Calculated properties

[r2SCAN] LaInGe2 [No. 105]: C11 = 97.6 GPa, C12 = 48.3 GPa, C13 = 47.1 GPa, C33 = 69.4 GPa, C44 = 24.6 GPa, C66 = 39.0 GPa
[PET-OMat-S (machine-learned potential)] Mn6S3SeTe2 [No. 8]: frequency of the lowest Γ-point optical mode (negative values denote imaginary frequencies) = 30.65 cm⁻¹
[HSE06 with spin–orbit coupling] Ca5(BO3)3F [Cm], holes: S at carrier concentration 1e+18 cm⁻³ and T = 300 K = 705 μV K⁻¹, S at carrier concentration 1e+19 cm⁻³ and T = 300 K = 507 μV K⁻¹, S at carrier concentration 1e+20 cm⁻³ and T = 300 K = 311 μV K⁻¹, S at carrier concentration 1e+21 cm⁻³ and T = 300 K = 124 μV K⁻¹
[HSE06] WAlO4 [No. 12]: shortest center-to-vertex distance in the W coordination polyhedron = 1.903 Å, largest W–ligand distance in the first coordination shell = 2.024 Å
[r2SCAN] KZn8GaAl10S24(111) [No. 1] (remark: perhaps lowered by a distortion): E_surf = 0.62 J/m^2
[r2SCAN] YbCu4Al8 [No. 139]: root-mean-square displacement of Yb along one axis at 0 K = 0.032 Å, root-mean-square displacement of Cu along one axis at 0 K = 0.044 Å, root-mean-square displacement of Al along one axis at 0 K = 0.051 Å
[HSE06] BiCu3O4 [No. 223]: largest sphere-integrated Cu moment magnitude = 0.52 Bohr magnetons, largest sphere-integrated O moment magnitude = 0.17 Bohr magnetons
[r²SCAN+rVV10 with HSE06 band edges] film of tetragonal LaOF (100) on cubic La2O3 (110): valence band discontinuity ΔEv (positive if higher in LaOF) = -0.28 eV, conduction band discontinuity ΔEc (positive if higher in LaOF) = 1.20 eV
[r2SCAN] GdAcO3 [Pnma]: E_hull = 8 meV atom⁻¹, energy of cohesion = 6.87 eV per atom, crystallographic density Dx = 8.68 g/cc, spin-orbit-corrected formation energy per atom = -3.650 eV per atom
[r²SCAN+U] NiPtF6 [No. 163]: E_hull = 9 meV atom⁻¹, crystallographic density Dx = 6.51 g/cc, spin-orbit-corrected formation energy per atom = -1.867 eV per atom [measured: NiPtF6 (LiSbF6 type, R-3): density 6.35 g/cm³ (powder)]
[r2SCAN] Ti4GaC2Bi [No. 187]: Bader volume averaged over Ti sites = 10.0 Å^3, Bader volume averaged over Ga sites = 23.2 Å^3, Bader volume averaged over C sites = 14.0 Å^3, Bader volume averaged over Bi sites = 26.8 Å^3
[r²SCAN shifted to the HSE06 gap] 2H-AlP: long-wavelength refractive index = 2.71, ε∞ = 7.34, real refractive index (589 nm) = 2.90, optical anisotropy Δn in the long-wavelength limit = 0.047, birefringence value (Δn) at λ = 589 nm = 0.063, Abbe's number = 13 [measured: AlP (cubic, F-43m): electronic permittivity 7.4; AlP (zincblende, F-43m): refractive index 3 (300 K)]
[r2SCAN] Ni6Zn2B [No. 225]: fractional change in magnetic moment per fractional change in volume = 2.07, K = 197 GPa
[r2SCAN] CoNi2Ir [No. 119]: shear modulus μ = 109 GPa, Young's modulus E = 283 GPa, Poisson's ratio σ = 0.30, crystallographic density Dx = 13 g/cc, K = 238 GPa, AU = 0.82
[r²SCAN with spin–orbit coupling] Y2AgP2O [No. 12] (remark: The undoped crystal's own electrons and holes change the coefficient by 10 μV/K or more up to 10¹⁹ per cm³ at 300 K, up to 10²⁰ at 600 K and up to 10²⁰ at 900 K, and the second set's often at heavier doping and lower temperature too. Those values, of which some even have their sign reversed, hang on the gap, and on giving electrons and holes the same relaxation time. r2SCAN usually makes a gap too narrow. HSE06 gives these bands a gap of 0.35 eV): 300 K undoped thermopower along the axis of third-highest σ = 361 μV K⁻¹, 600 K undoped thermopower along the axis of third-highest σ = 288 μV K⁻¹, 900 K undoped thermopower along the axis of third-highest σ = 267 μV K⁻¹
[r2SCAN] CsVOF4 [No. 62]: volume per atom = 17.4 Å³ per atom [measured: volume 17.43 Å³/atom (diffraction)]